Computed values

ErOsSi in Pnma; DFT (PBE); V/N 17.7 Å3/atom
rock salt TaC; DFT (PBE); V/N 11.2 Å3/atom; vs experiment: volume = 11.04 Å³/atom (diffraction)
SrBiO2Cl in Cmcm; r²SCAN+D3; V/N 19.6 Å3/atom
alpha-LiAlO2; DFT (PBE); V/N 8.4 Å3/atom; vs experiment: LiAlO2 (P41212): volume = 10.52 Å³/atom (diffraction)
Pb3Hg2Te5 in C2/m; r2SCAN meta-GGA; V/N 32.2 Å3/atom
NaSnAs in P63mc; r²SCAN+rVV10; V/N 27.7 Å3/atom
alpha-Sc, under 1.5 GPa; SevenNet-0 (machine-learned potential); V/N 24.0 Å3/atom; vs experiment: Sc (P63/mmc) at ambient pressure: volume = 24.81 Å³/atom (diffraction)
PbPdBr6 in R-3; r²SCAN+rVV10; V/N 30.2 Å3/atom
Nb6PdHg in Pm-3; DFT-LDA; V/N 17.0 Å3/atom
Cs2TlSbI6 in R-3; r2SCAN meta-GGA; V/N 49.4 Å3/atom
Al in Fm-3m; DFT (PBEsol); V/N 16.2 Å3/atom; vs experiment: volume = 16.60 Å³/atom (diffraction)
CaZn2P2 in P-3m1, under 10 GPa; PET-MAD-S 1.6+D3(BJ) (machine-learned potential); V/N 16.7 Å3/atom; vs experiment: CaZn2P2 (P-3m1) at ambient pressure: volume = 19.31 Å³/atom (diffraction)
NaCl-type SrSe, under biaxial strain of +3% in the (001) plane; PET-OMat-S (machine-learned potential); V/N 32.9 Å3/atom; vs experiment: unstrained SrSe (Fm-3m): volume = 30.23 Å³/atom (diffraction)
SiBPO6 in Fdd2; DFT (PBE); V/N 12.3 Å3/atom
NbN in Fm-3m; SevenNet-l3i5 (machine-learned potential); V/N 11.0 Å3/atom; vs experiment: volume = 10.52 Å³/atom (diffraction)
MgIn2S4 in P-3m1; r²SCAN+rVV10; V/N 23.7 Å3/atom; vs experiment: MgIn2S4 (Fd-3m): volume = 21.80 Å³/atom (diffraction)